DFT results

Compound & Space group & Functional & Result & experimental value \\
\hline
tetragonal Cu2ZrY & #123 & DFT (r2SCAN) & ωp 3.61 eV; RMS Fermi velocity 3.68 ×10⁵ m/s; λ × ρ0 15.6 ×10⁻¹⁶ Ω m²; plasma frequency along the direction where it is lowest 2.74 eV; Drude plasma energy (maximum over directions) 3.98 eV; resistivity–mean free path product along the best axis 13.0 ×10⁻¹⁶ Ω m² & - \\
triclinic NbTaTe4 & #1 & r²SCAN+rVV10 & ΔEf -0.48 eV per atom & - \\
orthorhombic C3H7CoNO7 & #19 & r²SCAN+U+rVV10 & shear elastic modulus 15.4 GPa; elastic modulus (E) 37.3 GPa; Poisson's ratio 0.21; density ρ 2.01 g cm⁻³; K 19.8 GPa; universal anisotropy index (5G_V/GR + KV/KR − 6) 1.4 & - \\
orthorhombic Ir2RuNi2 & #71 & DFT (r2SCAN) & resistivity–mean free path product along the worst axis 6.80 ×10⁻¹⁶ Ω m²; transport spin polarization -4 % & - \\
monoclinic HfU2Na2S6 & #12 & DFT (r2SCAN) & average Bader volume per Na atom 9.6 Å3; average Bader volume per U atom 20.9 Å3; average Bader volume per Hf atom 12.8 Å3; average Bader volume per S atom 32.4 Å3 & - \\
orthorhombic SnCu6Ge & #25 & DFT (r2SCAN) & electric field gradient Vzz at Sn 2.53 ×10²¹ V/m²; EFG asymmetry parameter η at the Sn site 0.24; electric field gradient Vzz at Ge -2.41 ×10²¹ V/m²; EFG asymmetry parameter η at the Ge site 0.79; absolute value of the nuclear quadrupole coupling constant of germanium 11.4 MHz; highest pure quadrupole resonance frequency of germanium 1.80 MHz & - \\
Sn3Ge12C & P3m1 & BLYP & ΔEf 0.24 eV per atom & - \\
SrVO3 & P4/mbm & r²SCAN+U & shear elastic modulus 109 GPa; elastic modulus (E) 272 GPa & SrVO3 (Pm-3m): shear modulus = 90 GPa, Young's modulus = 224 GPa \\